Computed values

- pyrite-type nickel disulfide: PBEsol+DMFT largest lasting moment of a d shell in the paramagnet 0.412 μB, largest instantaneous moment of a d shell 1.123 μB, mass enhancement of the quasiparticles 1.764
- W(111) (Im-3m) deposited on AlGaAs2(100) (P-4m2) [zincblende (110)], fit 4: r2SCAN+rVV10 with HSE06 band edges (remark: this method failed a lab check: a barrier's change between two metals on one substrate) electron barrier 0.704 eV, hole barrier 1.05 eV
- SrWO4(101) (I4_1/a)/AlF3(01-12) (R-3c) junction: r2SCAN+rVV10 with HSE06 band edges valence offset (film less substrate) 3.14 eV, conduction offset (film less substrate) -1.66 eV
- K8H3Cl4F [R-3m]: r2SCAN+rVV10 energy above hull 23 meV/atom, cohesive energy 2.89 eV/atom, density 1.93 g/cm³
- inverse weberite MnGaF5·2H2O: r2SCAN+U mean spins with what they induce (Mn) 5 μB
- wurtsalt ZnZrN2: HSE06 hybrid DFT computed least direct gap 3.94 eV, computed band gap with spin-orbit coupling 3.20 eV
- C14H18BrNO3 [P-1]: r2SCAN+rVV10 quadrupole coupling size (Br) 541 MHz, highest NQR line (Br) 271 MHz
- (100) Sn4Sb surface [I4_1/a]: r2SCAN meta-GGA work function 4.47 eV
- Sr11P6O2 [C2]: G0W0 with spin-orbit coupling computed band gap 2.18 eV
- Ce3NiPt2In3 [P-62m]: r2SCAN meta-GGA states at the Fermi level per eV per atom of its element (Ce 5d) 0.68, states at the Fermi level per eV per atom of its element (Ce 4f) 2.72, states at the Fermi level per eV per atom of its element (Ni 3d) 0.51, states at the Fermi level per eV per atom of its element (Pt 5d) 0.13, states at the Fermi level per eV per atom of its element (In 5s) 0.036, states at the Fermi level per eV per atom of its element (In 5p) 0.57
- C2HN3 [Cmc2_1]: r2SCAN meta-GGA vibrational free energy (50 K) 188 meV/atom, vibrational free energy (100 K) 188 meV/atom, vibrational free energy (200 K) 187 meV/atom, vibrational free energy (298 K) 184 meV/atom, vibrational free energy (600 K) 158 meV/atom, vibrational free energy (1000 K) 85 meV/atom
- CrCo6Al5 [Cmmm]: r2SCAN meta-GGA mean Bader basin volume (Cr) 10.1 Å³, mean Bader basin volume (Co) 16.9 Å³, mean Bader basin volume (Al) 5.1 Å³
- ScAl2Se4 [P-3m1]: r2SCAN+rVV10 volume 24.2 Å³ per atom
- monoclinic gallium oxide, nearest-neighbor Ga_{i}–C_{O} pair: PBE0 (remark: C_O–Ga_i(+7) may not be converged) binding energy (positive if they attract) (C_O(+4) + Ga_i(+3) → C_O–Ga_i(+7)) -2.46 eV
- CaMnO2 [Pmmn]: r2SCAN+U largest spin moment within a sphere 4.25 μB
- La3CoGaS7 [P63]: r2SCAN meta-GGA rms displacement at 298 K (La, c) 0.105 Å, rms displacement at 298 K (La, perpendicular to c) 0.090 Å, rms displacement at 298 K (Co, c) 0.105 Å, rms displacement at 298 K (Co, perpendicular to c) 0.103 Å, rms displacement at 298 K (Ga, c) 0.082 Å, rms displacement at 298 K (Ga, perpendicular to c) 0.099 Å
- Cd7ZnTe8 [F-43m]: r2SCAN+rVV10 bulk over shear modulus 3.00, longitudinal sound speed 3.30 km/s, transverse sound speed 1.59 km/s, mean sound speed 1.78 km/s, Debye temperature 164 K, minimum lattice thermal conductivity 0.35 W/(m K)
- h-BN [P63/mmc], +2.4% uniaxial strain along [1-100]: HSE06 hybrid DFT computed smallest direct gap 5.828 eV [experimental value: BN (hexagonal (h-BN), P63/mmc): smallest direct gap 6.4 eV (film, 300 K, photocurrent spectroscopy)]
- Mn2GeC [P6_3/mmc]: r2SCAN meta-GGA plasma frequency 1.44 eV, rms Fermi velocity 2.72 ×10⁵ m/s, resistivity times mean free path 68.9 ×10⁻¹⁶ Ω m², lowest plasma frequency 1.42 eV, highest plasma frequency 1.48 eV, resistivity times mean free path along best axis 59.6 ×10⁻¹⁶ Ω m²
- BaY2Te4 [Pnma], Mg_{Y}, 4c site (0.06, 0.25, 0.39): HSE06 hybrid DFT transition level above valence band (0/-1) 0.03 eV, transition level below conduction band (0/-1) 1.38 eV
- molybdenum dioxide [Fm-3m]: PBEsol+DMFT largest lasting moment of a d shell in the paramagnet 1.869 μB, largest instantaneous moment of a d shell 2.194 μB
- Pt6In8Si [R-3]: PBEsol+SOC formation energy -0.45 eV per atom
- (10-10) Ti2GaN surface [P6_3/mmc], Ti2Ga termination above Ti2Ga: r2SCAN meta-GGA work function 3.91 eV
- Ba2GaGeAs [P21/m]: r2SCAN+rVV10 interband onset 0.47 eV, sunlight absorbed by an opaque piece 61 %, daylight through a 10 nm film 38 %, width of hyperbolic range 0.00 eV, mean interband ε2 from 800 to 2500 nm 11